{"formula": "Sr2BN2(N3)", "sg": "C2/m, monoclinic", "case": "start: HSE06", "xc": "GW (G₀W₀@HSE06)", "calculated energy gap [eV]": 4.7}
{"formula": "Ga3PAs2", "sg": "P3m1, trigonal", "xc": "PBE0@PBE", "calculated energy gap [eV]": 2.3}
{"formula": "Rb2ReI6", "sg": "I4/m", "xc": "r²SCAN+rVV10", "calculated energy gap [eV]": 1.5}
{"formula": "Ca2ZnN2", "sg": "I4/mmm, tetragonal", "case": "biaxially strained by -0.8% in the (001) plane", "experiment": "Ca2ZnN2 (I4/mmm): optical gap 1.6 eV (roughly, an indirect gap, at 300 K, by diffuse reflectance, on a polycrystal)", "xc": "DFT-PBE", "calculated energy gap [eV]": 0.7}